## Sr(Sc0.75Tb0.25)2S4 (space group Pnma), randomly substituted solid solution
DFT-r2SCAN results
average scandium–sulfur nearest-neighbour (NN) separation: 2.61 Å
average terbium–sulfur nearest-neighbour (NN) separation: 2.72 Å

## Fm-3m Xe(110) on Pmc21 ScAlN2(110) [wurtzite (10-10)]
r²SCAN+rVV10 results
W_sep: 0.208 J m-2
minimum interfacial distance: 3.34 Å
interfacial dipole: -0.395 eV

## 4Hb-TaS2 (space group P6_3/mmc), +1% biaxial strain in the (0001) plane
HSE06+D3(BJ) results
calculated band-gap energy: 0.0 eV

## monoclinic Ti5CrN6 (space group C2/m)
DFT-PBEsol results
remark: not the ground state
heat of formation: -1.7 eV per atom

## beta-HgS
HSE06 with spin-orbit coupling results
calculated band-gap energy: 0.3 eV
experiment: HgS (F-43m): optical gap = 0.54 eV (film, absorption edge from transmission and reflection)

## tetragonal CuAg3Zn4 (space group P4/mmm)
DFT-r2SCAN results
elastic constant C11: 141 GPa
elastic constant C12: 92.7 GPa
elastic constant C13: 109 GPa
elastic constant C33: 115 GPa
elastic constant C44: 68.2 GPa
elastic constant C66: 52.0 GPa

## rhombohedral BaGdO3 (space group R-3c), (10-10) face, 5.3 Å film
DFT-PBEsol results
surface energy: 1.0 J m-2

## cubic Zr4N (space group Pm-3m)
DFT-r2SCAN results
Zr–N nearest-neighbor distance: 2.28 Å
shortest Zr–Zr distance: 3.23 Å

## triclinic ZnInAlTe3Se (space group P1)
r²SCAN with spin–orbit coupling results
intrinsic carrier density at 900 K: 7.5e+15 cm⁻³

## Co3Si (space group Pmmn), (100) surface, 5.9 Å film
r²SCAN+rVV10 results
net spin moment: 1.2 μ_B/atom

## V5Ni4Pd (space group P4/mmm)
DFT-r2SCAN results
shear modulus of elasticity: 86.4 GPa
modulus of elasticity: 226 GPa
Poisson's ratio: 0.31
volumetric mass density: 8.12 g/cm3
modulus of hydrostatic compression: 197 GPa
universal elastic anisotropy (AU): 2.0

## Ta4WGeB2 (space group I4/mcm)
DFT-r2SCAN results
calculated band-gap energy: 0.0 eV

## triclinic KNpH2Br8 (space group P-1)
r²SCAN+rVV10 results
magnitude of the spin contribution to the neptunium magnetic moment in the presence of SOC: 2.18 μ_B

## triclinic Cu5MoO4 (space group P-1)
DFT-r2SCAN results
atomic volume: 13 A^3/atom

## monoclinic CaMn2Bi2 (space group P2_1/m)
MS0 results
remark: not the ground state
electronic density of states near the Fermi level (within about 0.2 eV): 0.520 states/eV per atom
spin polarization ratio near the Fermi energy: -12.91 %
maximum spin magnetic moment on a single atom: 3.807 μ_B
experiment: CaMn2Bi2 (trigonal CaAl2Si2-type, P-3m1): ordered moment = 3.85 μB (for Mn, neutron diffraction)

## hexagonal Zr6RhGa2 (space group P-62m)
DFT-r2SCAN results
shear modulus of elasticity: 54.4 GPa
modulus of elasticity: 141 GPa
Poisson's ratio: 0.29
volumetric mass density: 7.16 g/cm3
modulus of hydrostatic compression: 114 GPa
universal elastic anisotropy (AU): 0.01